DFT results

- trigonal Cu2RhAg (P3m1, no. 156): r2SCAN elastic Debye temperature 323.1 K
- orthorhombic Sb2O3 (Pnma, no. 62): r2SCAN+rVV10 volume 17.2 Å³ per atom; vs lab value: Sb2O3 (Fd-3m): volume 17.17 Å³/atom (diffraction)
- orthorhombic BiAuO3 (Pnma, no. 62): r2SCAN density 10.08 g/cm³, cohesive energy 3.57 eV/atom
- AlB2-type TiB2 (P6/mmm, no. 191), at 4.5 GPa: PET-OMat-S (machine-learned potential) volume 8.4 Å³ per atom; vs lab value: TiB2 (P6/mmm) at ambient pressure: volume 8.55 Å³/atom (diffraction)